Calculated properties

[r2SCAN meta-GGA] SiV3 (space group P42/n): mean atomic volume = 13.3 A^3/atom [experimental value: SiV3 (Pm-3n): volume = 13.24 Å³/atom (diffraction)]
[PET-OMat-S (machine-learned potential)] NZr4 (space group Cmmm): mean atomic volume = 19.5 A^3/atom
[r2SCAN meta-GGA] NdAg2Zn2(AsO4)3 (space group I41/acd): mean atomic volume = 12.3 A^3/atom
[r2SCAN meta-GGA] Cr2HfN4V (space group R3m): mean atomic volume = 9.8 A^3/atom
[r2SCAN meta-GGA] CaNi2Sn2 (space group P4/nmm): mean atomic volume = 19.7 A^3/atom
[r2SCAN meta-GGA] MnN (space group P63/mmc): mean atomic volume = 9.2 A^3/atom
[r2SCAN+rVV10] Ta2WTe6 (space group C2/m): mean atomic volume = 26.9 A^3/atom
[PET-OMat-S+D3(BJ) (machine-learned potential)] 1T-HfSe2 (space group P-3m1): mean atomic volume = 24.3 A^3/atom